Simulation summary

rVV10 predicts that SnAs in C2/m has a V/N of 29.3 Å³ per atom.
r²SCAN gives AlTi4N3 MAX phase a V/N of 11.2 Å³ per atom. As measured, it has a volume of 11.33 Å³/atom (diffraction).
r²SCAN predicts that ScNiAs in F-43m has a V/N of 16.2 Å³ per atom.
r²SCAN+rVV10 gives RbYZnCl6 in P-31c a V/N of 30.1 Å³ per atom.